Calculated properties

| Formula | Symmetry | Case | experimental value | Theory | Remark | Result |
|---|---|---|---|---|---|---|
| BiO$_2$ | R3m | - | - | r2SCAN | - | total spin moment M$_{spin}$ with spin–orbit coupling (SOC) 0.50 μB per formula unit |
| amorphous aluminum-silicon-oxygen (25 at.% Al, 12.5 at.% Si and 62.5 at.% O) | - | Cr$_{\mathrm{Si}}$, mean over sites | - | HSE06 | this method missed its lab check; a learned potential made the glass; HSE06 spreads holes too much in silica | -2 → -1 charge transition level above the valence band top, atoms fixed in the relaxed structure of charge state -2 2.92 eV; vertical (Franck–Condon) -2 → -1 transition level below the CBM 2.81 eV |
| In$_6$YLa | P-6m2 | - | - | r2SCAN | - | average Bader volume of La 24.1 Å³; average Bader volume of Y 18.5 Å³; average Bader volume of In 27.5 Å³ |
| IrNbSi | P2$_1$/m | - | - | r2SCAN | - | L* (CIELAB colour) 79; CIELAB a* 0.00; CIELAB yellow-blue coordinate b* 3; CIELAB chroma 3 |
| fcc Cu | - | - | shear modulus 48.3 GPa (fcc), Young's modulus 124 GPa (bulk), Poisson's ratio 0.34 (polycrystal, 295 K), C11 176 GPa (single crystal, 0 K), C12 122.1 GPa (single crystal, 298 K) | vdW-DF-cx | - | aggregate shear modulus 57.0 GPa; effective isotropic Young modulus Y 153 GPa; isotropic transverse contraction ratio 0.341; c$_{11}$ 199 GPa; c$_{12}$ 140 GPa; c$_{13}$ 140 GPa |
| ReFeSr$_2$O$_6$ | I4/m | (001) surface, outermost layer half a plane of Sr$_2$O$_2$, subsurface FeReO$_4$ | - | r2SCAN | - | work function 2.2 eV |
| LaPbNaTe$_3$ | Imm2 | - | - | r²SCAN+rVV10 | - | mass density 6.08 g cm⁻³; E$_{hull}$ (compound itself excluded from the hull) 12 meV/atom; cohesive energy (E$_{coh}$) 3.91 eV atom⁻¹ |
| SrMnP$_2$O$_8$ | P-3 | - | - | r²SCAN+U | - | Curie point T$_c$ 3.4 K; T$_{MFA}$ 7.1 K; paramagnetic Curie–Weiss temperature 7.1 K; energy span of the magnon dispersion 1.8 meV |
| Sc$_4$Rb$_2$O$_7$ | P-31m | - | - | r²SCAN+SOC | - | valence-band spin splitting 0.00 meV; valence-band spin-splitting strength α$_v$ 0.00 eV Å; spin-orbit-induced spin splitting in the conduction band 0.00 meV; conduction-band spin-splitting coefficient α 0.00 eV Å |
| La$_4$N$_2$Se$_3$ | C2/c | V$_{\mathrm{N}}$ | - | r²SCAN+rVV10 with HSE06 band edges | further charges may be stable | 0–0 transition energy for electron capture starting from charge state +3 1.32 eV; E$_{rel}$ (e⁻ capture at q = +3) 0.47 eV; average phonon energy ⟨ħω⟩ for electron trapping at a defect of charge +3 29 meV; lower bound on the HR factor for electron capture at charge +3 16.3; classical barrier height E$_b$ for radiationless electron capture at defect charge +3 0.38 eV; peak emission energy E$_{em}$ for electron capture at charge +3 (if radiative) 0.85 eV |
| RbPoO$_3$ | Pm-3m | - | - | r2SCAN | - | mass density 7.30 g cm⁻³; E$_{hull}$ (compound itself excluded from the hull) -19 meV/atom; cohesive energy (E$_{coh}$) 3.51 eV atom⁻¹; electronic DOS g(E$_F$) 0.17 per eV per atom |
| KCu2TaSe4 | Ama2 | - | - | HSE06 | - | theoretical E$_g$ 2.5 eV |
| ZrFe4Ni | F-43m | - | - | r2SCAN | - | small-sphere absorption in water over the 400–700 nm range 15 μm²/μm³; small-sphere absorption in water over the 700–1350 nm range 3.3 μm²/μm³ |
| ordered Sr$_{0.25}$Ca$_{0.75}$Te | Cmmm | self-trapped hole polaron | - | r²SCAN+rVV10 | no self-trapped carrier was found | stabilisation energy of the self-trapped state 0.00 eV |
| ZrSi2 | Fddd | - | - | r2SCAN | - | R at λ = 450 nm 51 %; R at λ = 550 nm 53 %; R at λ = 633 nm 54 %; R at λ = 650 nm 54 % |
| PtZnO$_3$ | R-3 | - | - | r2SCAN | - | unsigned quadrupole coupling constant (QCC) of O 7.38 MHz; highest O NQR frequency 2.18 MHz |
| Pt$_3$Sr$_2$ | Cmce | - | - | r2SCAN | - | volume per atom 23 Å3/atom |
| C$_5$Sb$_4$ | R3c | - | - | r²SCAN+D3(BJ) | - | mass density 5.790 g cm⁻³; mean nearest-neighbour distance 1.777 Å; length of lattice vector c 13.91 Å; average distance from the Sb site to its first coordination shell 2.140 Å |
| AgYSrTe$_3$ | Cmcm | (011) surface, outermost layer Ag, subsurface Te | - | r²SCAN+rVV10 | - | filled surface-state position with respect to the VB maximum 0.31 eV; average surface stress (f$_{xx}$ + f$_{yy}$)/2 (positive in tension) 0.7 N/m |
| AlPt$_2$Fe$_2$ | C2/m | - | - | TASK | - | theoretical E$_g$ 0.0 eV |
| ThCeSr$_2$P$_4$ | P2/m | - | - | r²SCAN+rVV10 | - | volume per atom 27 Å3/atom |
| AuY$_5$Te$_4$ | I4/m | - | - | r²SCAN+rVV10 | - | Fermi-level density of states g(E$_F$) in the presence of SOC 0.32 per eV per atom |
| SrUO4 | Pbcm | - | - | r2SCAN | - | F$_{vib}$(50 K) 54 meV/atom; F$_{vib}$(100 K) 51 meV/atom; F$_{vib}$(200 K) 38 meV/atom; F$_{vib}$(298 K) 16 meV/atom; F$_{vib}$(600 K) -89 meV/atom; F$_{vib}$(1000 K) -285 meV/atom |
| ordered ZrTe$_{0.5}$S$_{1.5}$ | C2/m | - | - | r²SCAN+rVV10 | - | average Bader volume of Zr 13.0 Å³; average Bader volume of Te 38.2 Å³; average Bader volume of S 29.6 Å³ |
| SrHCl | P4/nmm | - | - | r²SCAN+rVV10 | - | incompressibility 45 GPa |
| Mn$_4$ZrSi$_2$ | P4$_2$/mnm | - | - | r²SCAN+DMFT at 600 K with a fixed double counting, paramagnetic | - | band gap of the paramagnetic state from DMFT 0.0 eV; highest DMFT-calculated instantaneous local moment along the quantization axis 2.22 μB; largest dynamically screened local magnetic moment along a single axis in the paramagnetic phase (DMFT) 0.84 μB |
| AuKCO$_3$ | Ibca | - | - | r2SCAN | - | number of 3p electrons per potassium atom in filled states 6.0; normalized first moment of the occupied K 3p projected density of states about the VBM -13.38 eV; number of 5d electrons per gold atom in filled states 9.6; normalized first moment of the occupied Au 5d projected density of states about the VBM -3.17 eV; number of 2p electrons per carbon atom in filled states 1.4; normalized first moment of the occupied C 2p projected density of states about the VBM -7.81 eV |
| CrSrF$_5$ | P2$_1$2$_1$2$_1$ | - | - | r²SCAN+U | - | mean Cr spin magnetic moment including the spin polarization it induces 3 μB |
| Ru$_3$Fe | Pm-3m | double counting: fixed, bands: pbesol, kelvin: 600 | - | PBEsol+DMFT at 600 K with a fixed double counting | - | share of the density of states projected onto magnetic ions at the poorer gap edge in dynamical mean-field theory (0 if there is no gap or a wide band sets it) 0.00 % |
| In$_3$RhLa$_3$Ge$_2$ | P-62m | - | - | r2SCAN | - | free-carrier plasma energy without interband screening 2.37 eV; unscreened plasma energy (minimum over polarisation directions) 2.05 eV; energy of the lowest plasmon mode 13.10 eV; fraction of incident sunlight absorbed by an opaque specimen 48 %; luminous transmittance of a 10 nm thick film 21 %; energy width ΔE of the hyperbolic window 0.01 eV |
| K2ThBr6 | P21/c | - | - | r²SCAN+rVV10 shifted to the HSE06 gap | - | lowest photon energy with direct absorption coefficient α$_{dir}$ ≥ 1 μm⁻¹ 5.73 eV; theoretical energy difference ΔE (absorption onset minus band gap) 0.16 eV; lowest photon energy with direct absorption coefficient α$_{dir}$ ≥ 10 μm⁻¹ 5.78 eV; α$_{direct}$ at λ = 589 nm 0.00 per μm; theoretical maximum power conversion efficiency of a 0.5 μm thick solar cell from direct absorption 0.0 % |
| ZnRhNiZr | I-4m2 | - | - | r2SCAN | - | Drude plasma energy ħΩ_p 4.60 eV; Fermi velocity v$_F$ (rms) 5.93 ×10⁵ m/s; resistivity–mean free path product (ρλ) 14.0 ×10⁻¹⁶ Ω m²; plasma frequency along the direction where it is lowest 2.69 eV; maximum plasma frequency 7.00 eV; product of resistivity and electron mean free path along the most favourable axis 5.98 ×10⁻¹⁶ Ω m² |